## amorphous HfO (atomic ratio Hf:O = 33.3:66.7), substitutional lead on the hafnium site (Pb_Hf), Δμ_Pb = 0 (fcc), Δμ_Hf = 0 (hcp), EF − E_VBM = 0, site average
r²SCAN results
remark: the same calculation in HSE06 failed its lab check; a learned potential made the glass
formation energy (charge +1): 8.57 eV
formation energy (charge 0): 8.76 eV
formation energy (charge -1): 10.74 eV
formation energy (charge -2): 12.15 eV

## Y3HfN4 (Cmmm)
r²SCAN results
calculated band gap with spin-orbit coupling: 0.00 eV

## SrLaSbTe (R3m), substitutional zirconium on the lanthanum site (Zr_La)
DD-RSH-CAM results
transition level above valence band (+1/0): 0.91 eV
transition level below conduction band (+1/0): 0.01 eV

## SrPtSn3 (I4mm)
r²SCAN results
reflectance (450 nm): 56 %
reflectance (550 nm): 55 %
reflectance (633 nm): 55 %
reflectance (650 nm): 54 %

## CaPdZn2Si (Imm2)
r²SCAN results
elastic constant (C11): 130 GPa
elastic constant (C12): 43.3 GPa
elastic constant (C13): 71.9 GPa
elastic constant (C22): 113 GPa
elastic constant (C23): 84.7 GPa
elastic constant (C33): 120 GPa

## Y(SeO4)F (C2/m), F_O–O_F double antisite, charge: 0
r²SCAN results
energy to exchange two nearby atoms: 3.58 eV

## MnNi6Al (P4/mmm)
r2SCAN + SOC results
spin magnetisation: 0.85 T
observed: MnNi6Al (alloy, Pm-3m): saturation moment per atom 0.4662 μB (vibrating sample magnetometer down to 4.2 K)

## ordered Mg0.75Zn0.25O (Cm), substitutional lithium on the zinc site (Li_Zn)
r2SCAN with HSE06 band edges results
remark: further charges may be stable
zero phonon line (electron capture at charge 0): 2.79 eV
mean phonon energy (electron capture at charge 0): 60 meV
lower bound on the Huang Rhys factor (electron capture at charge 0): 17.7
classical barrier to nonradiative capture (electron capture at charge 0): 0.70 eV
emission peak if radiative (electron capture at charge 0): 1.73 eV